1. SrZrF6 in Cmme: r²SCAN pressure derivative of the highest mode frequency 6.0 cm-1/GPa, Grüneisen constant of the highest-frequency vibration 0.91, lowest Grüneisen parameter among modes from 50 cm-1 upward -7.4, volumetric elastic modulus 87 GPa
2. monoclinic SnVO₂ in C2/m, no. 12: r2SCAN+U pressure derivative of the highest mode frequency 4.3 cm-1/GPa, Grüneisen constant of the highest-frequency vibration 1.03, lowest Grüneisen parameter among modes from 50 cm-1 upward -2.1, volumetric elastic modulus 137 GPa
3. trigonal magnesium ditantalate (MgTa₂O₆) in P321, no. 150: r²SCAN pressure derivative of the highest mode frequency 4.0 cm-1/GPa, Grüneisen constant of the highest-frequency vibration 0.94, lowest Grüneisen parameter among modes from 50 cm-1 upward -0.66, volumetric elastic modulus 208 GPa; vs experiment: MgTa2O6 (P42/mnm): bulk modulus = 205.8 GPa (powder, high-pressure synchrotron X-ray diffraction)
4. D019 MoIr₃: r²SCAN pressure derivative of the highest mode frequency 1.8 cm-1/GPa, Grüneisen constant of the highest-frequency vibration 2.94, lowest Grüneisen parameter among modes from 50 cm-1 upward 1.7, volumetric elastic modulus 364 GPa
5. hexagonal BaTaS₃ in P6₃/mmc, no. 194: r²SCAN pressure derivative of the highest mode frequency 5.5 cm-1/GPa, Grüneisen constant of the highest-frequency vibration 0.73, lowest Grüneisen parameter among modes from 50 cm-1 upward 0.4, volumetric elastic modulus 53 GPa
6. C15 CaNi₂ in Fd3̄m, no. 227: r²SCAN pressure derivative of the highest mode frequency 2.1 cm-1/GPa, Grüneisen constant of the highest-frequency vibration 0.87, lowest Grüneisen parameter among modes from 50 cm-1 upward 0.4, volumetric elastic modulus 100 GPa
7. pyrochlore Lu₂V₂O₇: r2SCAN+U pressure derivative of the highest mode frequency 4.8 cm-1/GPa, Grüneisen constant of the highest-frequency vibration 1.36, lowest Grüneisen parameter among modes from 50 cm-1 upward -0.05, volumetric elastic modulus 219 GPa
8. CsCl-type HfPd: r²SCAN pressure derivative of the highest mode frequency 2.5 cm-1/GPa, Grüneisen constant of the highest-frequency vibration 3.20, lowest Grüneisen parameter among modes from 50 cm-1 upward 3.2, volumetric elastic modulus 162 GPa